Simulation summary

pyrite-type magnesium ditelluride
functional: r²SCAN+rVV10
shortest Te–Te bond length: 2.76 Å
minimum Mg–Te interatomic distance: 2.95 Å

YCoAl2 (Cmcm)
functional: r²SCAN
ρ(300 K): 36.0 μΩ·cm

AgIn12Ga6 (R-3)
functional: r²SCAN
number of electrons in occupied 4d states per Ag atom: 9.8
Ag 4d-band center vs. EF (occupied states): -5.07 eV
number of electrons in occupied 5s states per In atom: 1.2
In 5s-band center vs. EF (occupied states): -4.92 eV
number of electrons in occupied 5p states per In atom: 1.8
In 5p-band center vs. EF (occupied states): -3.57 eV

Sr3RhTi2O9 (P-3m1)
functional: r²SCAN
total magnetic moment per atom: 0.07 μB/atom

glassy Si0.67B0.19Al0.14O1.835
functional: r²SCAN+rVV10
remark: a learned potential made the glass; the cells have voids
specific heat capacity in the harmonic approximation at 500 K: 1.01 J/g·K
specific heat capacity in the harmonic approximation at 600 K: 1.08 J/g·K

Pm-3m BaSnO3(100) on I41/amd ZrSiO4(110)
functional: r²SCAN+rVV10 with HSE06 band edges
VBO (BaSnO3 relative to ZrSiO4): 0.688 eV
CBO (BaSnO3 relative to ZrSiO4): -3.22 eV

La2PtCu3 (Fmmm)
functional: r²SCAN
volume-normalised absorption cross-section of a small spherical particle in water over 400–700 nm: 20 μm²/μm³
volume-normalised absorption cross-section of a small spherical particle in water over 700–1350 nm: 5.4 μm²/μm³

AgSc5Se8 (F-43m)
functional: r²SCAN+rVV10
energy above hull (E_hull): 58 meV atom⁻¹
cohesive energy Ec: 5.00 eV atom⁻¹
mass density: 4.57 g/cm³

GeSb2Se2Te2 (R-3m), under biaxial strain of +2% in the (10-10) plane, other dimensions fixed
functional: r²SCAN
average nearest-neighbour interatomic distance: 2.913 Å
shortest Se nearest-neighbour distance: 2.823 Å
longest Se bond length in the first coordination shell: 3.187 Å

ordered In0.25Ga0.75As (Pmm2), biaxial ε∥ = -1%, (010) plane
functional: GFN1-xTB (tight binding)
lowest zone-centre optic mode frequency (negative when imaginary): 34.32 1/cm

C20H14CuN10O14S4 (P-1)
functional: r²SCAN+rVV10
second-order elastic constant C24: 2.5 GPa
second-order elastic constant C25: -3.0 GPa
second-order elastic constant C26: -2.7 GPa
second-order elastic constant C34: -2.1 GPa
second-order elastic constant C35: -6.5 GPa
second-order elastic constant C36: 2.3 GPa

zinc-blende BP (F-43m), -1% uniaxial strain along [110]
functional: LDA
calculated bandgap: 1.10 eV
experiment: unstrained BP (F-43m): band gap = 2.1 eV

CeZnSi (P-6m2)
functional: r²SCAN
ΔEf: -0.66 eV atom⁻¹

B2 LuCu
functional: GGA-PBEsol
volume per atom: 18.5 Å3/atom

Pt9ZnSn2 (P4/mmm)
functional: r²SCAN
second-order elastic constant C11: 312 GPa
second-order elastic constant C12: 182 GPa
second-order elastic constant C13: 185 GPa
second-order elastic constant C33: 306 GPa
second-order elastic constant C44: 82.9 GPa
second-order elastic constant C66: 82.3 GPa

CaMg4 (I4/m)
functional: r²SCAN
plasma frequency: 5.41 eV
root-mean-square Fermi velocity: 8.06 ×10⁵ m/s
λ × ρ0: 14.3 ×10⁻¹⁶ Ω m²
minimum plasma frequency: 4.96 eV
max. plasma freq.: 5.62 eV
ρ × λ (best axis): 13.5 ×10⁻¹⁶ Ω m²

germanium monoxide (Pmn2_1)
functional: r²SCAN+rVV10
energy above hull (E_hull): 212 meV atom⁻¹
cohesive energy Ec: 4.67 eV atom⁻¹
mass density: 4.80 g/cm³

RbScO2 (R-3m)
functional: HSE
calculated bandgap: 4.92 eV

BaIrPdO6 (P312), biaxial ε∥ = -1.6%, (0001) plane
functional: GGA-PBEsol
lowest zone-centre optic mode frequency (negative when imaginary): 87.67 1/cm

NiAu4Zn3 (P4/mmm)
functional: r²SCAN
minimum Ni–Au interatomic distance: 2.65 Å
minimum Au–Zn interatomic distance: 2.68 Å

Tl6UO6 (R-3)
functional: r²SCAN
minimum U–O interatomic distance: 2.10 Å
minimum Tl–O interatomic distance: 2.49 Å

indium gallium zinc oxide (R3m), point defect Vac_Ga
functional: HSE
remark: further charges may be stable
(2-/3-) defect level above the top of the valence band: 1.94 eV
(2-/3-) defect level below the bottom of the conduction band: 1.09 eV

BaAl2S4 (P4/nbm), at 600 K
functional: r²SCAN+rVV10
median group velocity of heat-carrying phonons along the direction of highest thermal conductivity: 3.2 km/s
median lifetime of heat-carrying phonons along the direction of highest thermal conductivity: 2.0 ps

AuAsTe (C2/m), (100) face, 11.5 Å thin film
functional: GGA-PBEsol
surface formation energy: 0.49 J/m2